Computed values

compound, space group, lab value, theory, result
orthorhombic radium calcium chloride (Ra₂CaCl₆), Immm, -, "r2SCAN, of the electrons alone", birefringence Δn 0.009; refractive index (RI) 1.682
monoclinic potassium sodium gold phosphide (K₃NaAu₂P₂), Pm, -, "r2SCAN, of the electrons alone, at long wavelengths", birefringence Δn 0.922; refractive index (RI) 2.653
VO(AsO4), P4/n, -, "r2SCAN, of the electrons alone, at long wavelengths", birefringence Δn 0.418; refractive index (RI) 2.120
orthorhombic cesium sodium gallium phosphide (Cs₂NaGaP₂), Ibam, -, "r2SCAN, of the electrons alone, at long wavelengths", birefringence Δn 0.379
orthorhombic LaI₂Br, Cmcm, -, "r2SCAN, of the electrons alone", birefringence Δn 0.294; refractive index (RI) 2.145
cubic cesium thallium bismuth chloride (Cs₂TlBiCl₆), Fm3̄m, -, "r2SCAN, of the electrons alone", birefringence Δn 0.000; refractive index (RI) 1.909
rhombohedral barium bismuth iodide (Ba₂BiI), R3̄m, -, "r2SCAN, of the electrons alone, at long wavelengths", birefringence Δn 0.244; refractive index (RI) 2.550
cubic thallium indium disulfide (TlInS₂), Fd3̄m, "TlInS2 (C2/c): refractive index = 2.58 (at 1100 nm, in the basal plane, 300 K, reflection and transmission)", "r2SCAN, of the electrons alone, at long wavelengths", birefringence Δn 0.000; refractive index (RI) 3.341
rhombohedral barium azide (Ba(N₃)₂), R3̄m, -, "HSE06, of the electrons alone, at long wavelengths", birefringence Δn 0.504; refractive index (RI) 1.638
KMgBO3, C2/m, -, "r2SCAN, of the electrons alone, at long wavelengths", birefringence Δn 0.061; refractive index (RI) 1.519
orthorhombic mercury(II) hydroxide fluoride (Hg(OH)F), Pmn2₁, -, "r2SCAN, of the electrons alone, at long wavelengths", birefringence Δn 0.137; refractive index (RI) 2.031
NaTl3Se4, Cccm, -, "r2SCAN, of the electrons alone, at long wavelengths", birefringence Δn 0.479; refractive index (RI) 3.164